With DFT-r2SCAN, we obtain for Pr4CoNi (space group Pmc21) a volume per atom of 26 Å^3/atom.

Calculations on K3Li2VF8 (space group P-3m1) with r2SCAN+U yield a volume per atom of 14 Å^3/atom.

With DFT-r2SCAN, we obtain for Y2Cu5Bi (space group Pmm2) a volume per atom of 18 Å^3/atom.

Calculations on InTlF6 (space group R-3) with DFT-r2SCAN (remark: doubtful: it relaxed to a cell whose proportions differ from the given one's by over 8%) yield a volume per atom of 15 Å^3/atom.

Calculations on SrMgSi (space group P63/mmc) with DFT-r2SCAN yield a volume per atom of 27 Å^3/atom.

With DFT-r2SCAN, we obtain for Hf4AgN2 (space group Cmcm) a volume per atom of 15 Å^3/atom.

With DFT-r2SCAN, we obtain for FePt (space group Imma) a volume per atom of 14 Å^3/atom. Experiment gives FePt (P4/mmm) a volume of 13.80 Å³/atom (diffraction).

Calculations on CaAuZn3 (space group I4mm) with SOGGA11 yield a volume per atom of 21 Å^3/atom.

Calculations on chalcopyrite copper indium disulfide with DFT-PBEsol yield a volume per atom of 21 Å^3/atom. In the lab, it shows a volume of 21.20 Å³/atom (diffraction).

With r2SCAN+rVV10, we obtain for ScSbSe2 (space group R-3m) a volume per atom of 26 Å^3/atom.

With r2SCAN+U, we obtain for Co3V2O8 (space group Cmc21) a volume per atom of 11 Å^3/atom. Measurements on Co3V2O8 (Cmce) find a volume of 11.07 Å³/atom (diffraction).

Calculations on LiVPtZn (space group F-43m) with HSE12+SOC yield a volume per atom of 13 Å^3/atom.

With DFT (LDA), we obtain for Si6CSn4Ge (space group P1) (under biaxial strain of -0.5% in the (010) plane) a volume per atom of 21 Å^3/atom.

With DFT-PBEsol, we obtain for V2Co3 (space group I4/mmm) a volume per atom of 11 Å^3/atom.

Calculations on SrLa (space group P-3m1) with r2SCAN-L yield a volume per atom of 46 Å^3/atom.

With rVV10, we obtain for C2H9N11O8 (space group C2/c) (1.5 GPa) a volume per atom of 9 Å^3/atom. Experimentally, C2H9N11O8 (C2/c) at ambient pressure has a volume of 9.33 Å³/atom (200 K, diffraction).

Calculations on Rb2PdI2Br4 (space group I4/mmm) with r2SCAN+rVV10 yield a volume per atom of 33 Å^3/atom. When it is measured, the volume is 35.45 Å³/atom (diffraction).

With r2SCAN+rVV10, we obtain for Tl2PbPaBr8 (space group P2/m) a volume per atom of 38 Å^3/atom.

With TPSS, we obtain for TaNbTi2C2 (space group P3m1) a volume per atom of 13 Å^3/atom.

Calculations on Li2MgSnBr6 (space group R3) with r2SCAN+rVV10 yield a volume per atom of 26 Å^3/atom.

With r2SCAN+U, we obtain for AgFeP2O7 (space group P21/c) a volume per atom of 12 Å^3/atom. Experimentally, it has a volume of 11.80 Å³/atom (293 K, diffraction).

With DFT-r2SCAN, we obtain for Sr3Ca (space group C2/m) a volume per atom of 53 Å^3/atom.

With DFT-r2SCAN, we obtain for Ti6RhC4 (space group Cmcm) a volume per atom of 12 Å^3/atom.

With DFT (LDA), we obtain for YZr2Au (space group P4mm) a volume per atom of 22 Å^3/atom.

With PET-OMAD-S (machine-learned potential), we obtain for NaBr3 (space group P-1) a volume per atom of 33 Å^3/atom.

Calculations on WMoP2As2 (space group Cm) (under biaxial strain of +2.25% in the (010) plane) with PET-OMat-S (machine-learned potential) yield a volume per atom of 16 Å^3/atom.

Calculations on Rb2LaThS4 (space group P2/m) with r2SCAN+rVV10 yield a volume per atom of 29 Å^3/atom.

With r2SCAN+U, we obtain for bonattite (CuSO4·3H2O) a volume per atom of 9 Å^3/atom. Measurements on it find a volume of 8.83 Å³/atom (100 K, diffraction).

Calculations on CsY(NH2)4 (space group C2/c) with DFT-r2SCAN yield a volume per atom of 13 Å^3/atom.

Calculations on FeCo2Zn (space group Fm-3m) with DFT-PBEsol yield a volume per atom of 11 Å^3/atom.

With B3PW91, we obtain for zinc-blende SrO (space group F-43m) a volume per atom of 22 Å^3/atom. In the lab, SrO (Fm-3m) shows a volume of 17.19 Å³/atom (298 K, diffraction).

Calculations on Nb2SSeTe2 (space group P3m1) with r2SCAN+rVV10 yield a volume per atom of 24 Å^3/atom.